Calculated properties

Crystal & Space group & System & Method & Remark & Volume [Å³/atom] & measured \\
\hline
MnBeSe2 & I-42d & - & r²SCAN & not the ground state & 21 & - \\
monoclinic BaSrCa5 & C2/c & - & r²SCAN & - & 49 & - \\
Ir & - & biaxially strained by +1.5% in the (110) plane & MEAM (force field) & - & 14 & unstrained Ir (Fm-3m): volume = 14.15 Å³/atom (diffraction) \\
orthorhombic YSi2 & Fddd & - & HISS & - & 19 & YSi2 (P6/mmm): volume = 17.53 Å³/atom (diffraction) \\
tetragonal Y4BSe2S & I-4m2 & - & r²SCAN & - & 22 & - \\
orthorhombic ZrNb2Mo2 & Cmcm & - & GGA-PBEsol & - & 17 & - \\
orthorhombic Al3GaN2AsSb & Pmm2 & - & HSE & - & 18 & - \\
tetragonal ZrOTe & P4/nmm & - & r2SCAN+rVV10 & - & 20 & - \\